Simulation summary

Sb2O5 (space group C2/c) by r²SCAN+SOC (remark: The undoped crystal's own electrons and holes change the coefficient by 10 μV/K or more up to 10¹⁸ per cm³ at 900 K, and the second set's often at heavier doping and lower temperature too. Those values hang on the gap, and on giving electrons and holes the same relaxation time. r2SCAN usually makes a gap too narrow. HSE06 gives these bands a gap of 2.34 eV) -> undoped electrical conductivity over relaxation time along the best-conducting direction at 900 K 0.0043 ×10¹⁸ per Ω m s, undoped electrical conductivity normalised by relaxation time τ (second principal axis, 900 K) 0.0041 ×10¹⁸ per Ω m s, σ/τ (no doping, third principal direction, T = 900 K) 0.0037 ×10¹⁸ per Ω m s
AgMo3O6(PO4)2 (space group P21/m), (10-1) surface, ending in Ag (out of AgMo) over 2 O, Mo, O, O, O, O, Mo (out of AgMo) and P, from the bulk band edges by DFT-HSE06 -> surface ionisation energy 6.60 eV
Cd3Zn2Sn (space group P4/mmm) by PET-OMAD-S (machine-learned potential) -> average volume per atom 19.7 Å3/atom
tetracobalt nitride (space group Pm-3m), N 1s core electrons, reference: TiN, in space group 225 by DFT-r2SCAN -> Fermi-level-referenced binding energy (BE) 397.94 eV, core-level shift (CLS) 0.77 eV, initial-state BE shift 0.82 eV, final-state part of the XPS binding energy shift -0.05 eV
Ca2Pd2Pt4P (space group I4/mmm) by DFT-r2SCAN -> D(EF) with spin-orbit interaction 0.47 per eV per atom
Se4SnTi (space group P2/m) by r²SCAN+rVV10 (remark: has imaginary modes; without LO-TO splitting) -> ω_max(Γ) 275 1/cm
Mg2O6ScTa (space group R3) by DFT-r2SCAN -> highest electromechanical coupling k² in the thickness-shear mode 5.4 %, largest effective e31 of a substrate-clamped film 0.98 C/m2, (e31,f²/ε)_max 5.9 GPa
stannite copper cadmium tin selenide by PET-OMAD-S (machine-learned potential) -> GH 19.77 GPa, Young's modulus E in the Hill approximation 53.44 GPa, stiffness matrix element C11 75.69 GPa, stiffness matrix element C12 52.69 GPa, stiffness matrix element C13 52.47 GPa, stiffness matrix element C33 72.74 GPa
CdCl6CuTl2 (space group I4/m) by r²SCAN+U+rVV10 -> average volume per atom 24.9 Å3/atom
Rb2AgLuF6 (space group Fm-3m) by rSCAN -> electron band mass 0.53 mₑ
CdS0.875Te0.125–CdS0.6875Te0.3125 heterointerface on a (001) ZnTe substrate by HSE06+SOC -> conduction band offset of the second layer with respect to the first layer 0.045 eV, valence band offset of the first layer with respect to the second layer -0.306 eV, calculated Eg(first layer) 1.566 eV, calculated Eg(second layer) 1.304 eV
calciotantite (CaO11Ta4), Ge substituting for Ta (Ge_Ta) by the study of a defect (r²SCAN, against HSE06's band edges) -> energy of formation of the defect with the Fermi energy at the gap centre, in the growth limit that favours it 0.61 eV
GeS7Sb4 (space group P21/m), (103) slab, outermost layer S, subsurface S, a half-occupied layer of Ge2S2, Sb, Sb, S, Sb and S by r²SCAN+rVV10 -> specific surface energy 0.25 J/m²
Mn3O8Ti (space group P63mc), temp. 600 K by r²SCAN+U -> median MFP of heat-carrying phonons 45 nm, median phonon group velocity (heat-carrying modes) 4.0 km/s, median τ of heat-carrying phonons 9.6 ps
BeF6Li2Na (space group C2/c) by DFT-HSE06 -> calculated band gap 4.00 eV
Fr2I6Ta (space group I4/mmm) by DFT-HSE06 -> calculated band gap 0.85 eV
InLiPdTh (space group F-43m) by r²SCAN shifted to the HSE06 gap+SOC -> absorption coefficient at 589 nm from direct transitions 69 per μm, ideal solar cell efficiency for a 0.5 μm thick absorber with direct absorption only 2.2 %
Ag2Al4Au9 (space group P-3m1) by DFT-r2SCAN -> D(EF) with spin-orbit interaction 0.26 per eV per atom
AtCl2Ti (space group Amm2) by r²SCAN+U+rVV10 -> ΔE to next VB (same spin) 0.00 eV
AsBi2Y3 (space group P-3m1) by r²SCAN+rVV10 -> incompressibility 67 GPa
Al4PtRu3 (space group R-3m), +1.5% equibiaxial strain in (0001) by DFT-PBEsol -> average volume per atom 13.6 Å3/atom
IrSbP (space group P21/c), +3% biaxial strain in the (001) plane, other dimensions held by DFT-HSE06 -> calculated min. direct gap 1.250 eV
Yb2Te4O11 (space group C2/c) by DFT-r2SCAN -> dE_g/dP 25.6 meV/GPa, calculated bandgap volume deformation potential αV -1.48 eV, calculated logarithmic volume derivative of the minimum direct bandgap -1.44 eV, volume dependence of the magnetic moment, ∂ln m/∂ln V 0.03, K 57.7 GPa
KO12P4Pr (space group P21) by DFT-r2SCAN -> static relative permittivity 6.4
manganese gallium selenide (space group I-42m) by PBEsol+SOC -> highest spin moment of any atom 4.099 μB, maximum magnitude of the site-projected orbital moment 0.015 μB [measured: MnGa2Se4 (I-4): ordered moment = 4.8 μB (for Mn, neutron powder diffraction at 4.2 and 3 K)]
NiPtTaTi (space group P4mm) by DFT-r2SCAN -> ε1 at 633 nm -0.54, imaginary permittivity ε″ at 633 nm 26
Ag2NpSc2Se6 (space group C2/m) by r²SCAN+rVV10 -> average QTAIM charge of Ag 0.40 e, average QTAIM charge of Sc 1.80 e, average QTAIM charge of Np 1.87 e, average QTAIM charge of Se -1.04 e
CuPt-ordered In2AsP (space group R3m), interstitial H, in the growth that favours it most by r²SCAN+rVV10 with HSE06 band edges -> formation energy with the Fermi level at midgap 1.45 eV
Ba2TaO5 (space group Immm) by DFT-r2SCAN -> site magnetic moment (max.) 0.23 μB, saturation magnetization 0.07 T, magnitude of the spin polarization at the Fermi level 100 %, FM stabilisation energy against the most favourable competing order 4 meV per magnetic atom
zinc telluride (space group Cmcm) by r²SCAN+rVV10 -> elastic stiffness constant C11 110 GPa, elastic stiffness constant C12 32.8 GPa, elastic stiffness constant C13 56.9 GPa, elastic stiffness constant C22 60.4 GPa, elastic stiffness constant C23 6.5 GPa, elastic stiffness constant C33 59.8 GPa
RbTl2Ni2F7 (space group I4/mmm) by DFT-HSE06 -> magnitude of the largest Ni magnetic moment within atomic spheres 1.74 μB
a-Si0.27C0.55N0.11H0.07 (2.098 g/cm3) by r²SCAN+rVV10 (remark: a learned potential made the glass; this method failed its lab check; its conductivities tend to be low) -> Allen–Feldman thermal conductivity κAF at T = 600 K 1.14 W m⁻¹ K⁻¹